monoclinic NiLiO2 in C2/m by r2SCAN+U → volume 8 Å³/atom
hexagonal Ti5Si3 by DFT (PBEsol) → volume 15 Å³/atom; vs observed: volume = 15.57 Å³/atom (diffraction)